Compound, Space group, Case, Method, Remark, Result, lab value
CdMg3S4, "R-3m, No. 166", -, DFT-PBEsol, -, lowest zone-center optical phonon frequency (negative if imaginary) 82.57 cm^-1; average electronic part of the relative permittivity 6.271; isotropically averaged refractive index n(λ → ∞) 2.504; refractive index difference n_e − n_o -0.007, -
GeSi8C3, "P3m1, No. 156", -, PET-OMAD-S (machine-learned potential), -, volume per atom 14.7 Å³ per atom, -
neodymium hexaboride, "Pm-3m, No. 221", -, DFT-HSE06, -, formation energy per atom -0.52 eV atom⁻¹, formation enthalpy = -327 kJ/mol (at 298 K)
MgRhPtAl, "F-43m, No. 216", -, DFT-r2SCAN, -, ε′(633 nm) -3.8; imaginary dielectric function ε_2(633 nm) 16, -
V9Mo2, "C2/m, No. 12", -, DFT-r2SCAN, -, magnetisation μ_0M 0.072 T; spin polarization P at the Fermi energy -5 %, -
α-Al(100) on cubic Ba2MgWO6(100), -, -, r2SCAN+rVV10, -, minimum distance across the interface d_min 1.84 angstrom; interfacial dipole shift 0.352 eV, -
In8AlGaAs10, "Cm, No. 8", "[010] axis strained by +2%, remaining dimensions unchanged", PET-OMAD-S (machine-learned potential), -, elastic strain energy 3.254 meV atom⁻¹; applied uniaxial stress (σ > 0 for tension) 1.871 GPa, -
Cu2InGaS4, "I-4, No. 82", "(101) slab, Cu-terminated, with S beneath, from the bulk band edges", DFT-r2SCAN, -, valence band maximum below the vacuum level 5.23 eV, -
Y2Co3Ru, "P63/mmc, No. 194", -, DFT-r2SCAN, -, DOS at E_F 0.60 per eV per atom, -
Ca3PtSn3Ge2, "P-62m, No. 189", -, DFT-r2SCAN, -, width of the hyperbolic frequency range 0.00 eV; ⟨ε_2^inter⟩ (800–2500 nm) 25, -
a-(Zr0.79Hf0.21)O2, -, -, r2SCAN+rVV10, a learned potential made the glass, electronic dielectric constant 4.64; relative permittivity ε_r (static) 23.3, -
CdInAsTe, "R3m, No. 160", -, DFT-HSE06, -, computed band gap 0.37 eV, -